{"formula": "TaI5", "sg": "P63/mmc", "xc": "HSE06", "calculated energy gap [eV]": 2.21}
{"formula": "lanthanum lead telluride LaPbTe₂", "sg": "P4/mmm", "xc": "HSE06", "calculated energy gap [eV]": 0.00}
{"formula": "Rb2AlS2I", "sg": "Ama2", "xc": "HSEsol", "calculated energy gap [eV]": 4.22}
{"formula": "LiRu2B2", "sg": "I4/mmm", "xc": "r²SCAN", "calculated energy gap [eV]": 0.00}
{"formula": "Cu-Al-Sn compound Cu₆AlSn", "sg": "Pmm2", "xc": "r²SCAN", "calculated energy gap [eV]": 0.00}
{"formula": "Cs2TiCl6", "sg": "Fm-3m", "case": "+1.6% biaxial strain in the (001) plane", "observed": "Cs2TiCl6 (Fm-3m): optical gap 2.54 eV (film, optical absorption onset)", "xc": "PBE0", "calculated energy gap [eV]": 4.32}
{"formula": "AuPS₄", "sg": "C2/m", "xc": "an optimally tuned hybrid with spin-orbit coupling", "calculated energy gap [eV]": 3.04}
{"formula": "zinc telluride", "sg": "R3m", "observed": "ZnTe (F-43m): band gap 2.26 eV (bulk)", "xc": "GW (G0W0 from PBE)", "remark": "doubtful: differences from other cells or methods may come from unequal k-meshes, smearings or other settings", "calculated energy gap [eV]": 2.16}
{"formula": "yttrium thallium telluride YTlTe₂", "sg": "R-3m", "xc": "HSE06@PBE", "calculated energy gap [eV]": 0.88}
{"formula": "cesium iridium lead hydride CsIrPbH₆", "sg": "R3m", "xc": "G0W0 with spin-orbit coupling", "calculated energy gap [eV]": 3.31}
{"formula": "Ge₃Si₁₃", "sg": "Cm", "case": "(001) biaxial strain, ε = -0.8%", "xc": "HSE06@PBE", "calculated energy gap [eV]": 1.07}
{"formula": "SnSi5", "sg": "I-4m2", "case": "-3% biaxial strain in the (001) plane", "xc": "B3LYP", "calculated energy gap [eV]": 1.30}
{"formula": "TiGeSiO₆", "sg": "Ima2", "xc": "HSE06", "calculated energy gap [eV]": 6.06}
{"formula": "L12 ScAl3", "sg": "Pm-3m", "xc": "r²SCAN", "calculated energy gap [eV]": 0.00}
{"formula": "lithium yttrium iodide", "sg": "C2", "xc": "HSE06", "calculated energy gap [eV]": 4.06}
{"formula": "Cd₂OF₂", "sg": "P-4m2", "xc": "HSE06", "calculated energy gap [eV]": 1.82}